First-principles data

palladium(II) selenide (space group P42/m) | DFT (r2SCAN) (remark: without LO-TO splitting) | highest-frequency Γ mode without LO–TO splitting 259 cm^-1
ordered Mg0.5Zn2.5Hf2 (space group P4/mmm) | DFT (PBEsol) (remark: without LO-TO splitting) | highest-frequency Γ mode without LO–TO splitting 259 cm^-1
AlN (space group F-43m) | revPBE+D3 (remark: without LO-TO splitting) | highest-frequency Γ mode without LO–TO splitting 665 cm^-1 [experiment: AlN (F-43m): highest zone-centre phonon 646 cm⁻¹ (film, infrared spectroscopic ellipsometry)]
Ba2LaBiO6 (space group R-3) | DFT (r2SCAN) (remark: without LO-TO splitting) | highest-frequency Γ mode without LO–TO splitting 648 cm^-1
lithium indium telluride (space group P-3m1), at p = 2 GPa | hybrid DFT (HSE06) (remark: without LO-TO splitting) | highest-frequency Γ mode without LO–TO splitting 267 cm^-1
Zr2NiCu (space group P21/m) | DFT (PBEsol) (remark: without LO-TO splitting) | highest-frequency Γ mode without LO–TO splitting 220 cm^-1
InAl3AsBi3 (space group Amm2) | DFT (r2SCAN) (remark: without LO-TO splitting) | highest-frequency Γ mode without LO–TO splitting 323 cm^-1
aluminium telluride (space group Imm2) | DFT (PBEsol) (remark: without LO-TO splitting) | highest-frequency Γ mode without LO–TO splitting 347 cm^-1
SnRu (space group P63/mmc) | HISS (remark: without LO-TO splitting) | highest-frequency Γ mode without LO–TO splitting 206 cm^-1
WIrO5 (space group I4mm) | hybrid DFT (HSE06) (remark: doubtful; without LO-TO splitting) | highest-frequency Γ mode without LO–TO splitting 1038 cm^-1
A15 IrMo3 | DFT-LDA (remark: without LO-TO splitting) | highest-frequency Γ mode without LO–TO splitting 299 cm^-1
Al2In2NP3 (space group Pmm2), [010] axis strained uniaxially by -1.5% | DFT (PBEsol) (remark: without LO-TO splitting) | highest-frequency Γ mode without LO–TO splitting 649 cm^-1
W4Nb7Mo (space group I4/mmm) | DFT (r2SCAN) (remark: without LO-TO splitting) | highest-frequency Γ mode without LO–TO splitting 246 cm^-1
BiK2LiCl6 (space group R3) | SevenNet-0+D3(BJ) (machine-learned potential) (remark: doubtful; without LO-TO splitting) | highest-frequency Γ mode without LO–TO splitting 267 cm^-1
Ta4NiCo (space group I422), +1% uniaxial strain along [001] | EAM (force field) (remark: without LO-TO splitting) | highest-frequency Γ mode without LO–TO splitting 295 cm^-1
zinc germanium nitride (space group P63/mmc) | DFT-LDA (remark: without LO-TO splitting) | highest-frequency Γ mode without LO–TO splitting 899 cm^-1 [experiment: ZnGeN2 (Pna21): highest zone-centre phonon 785.9 cm⁻¹ (single crystal, polarized micro-Raman)]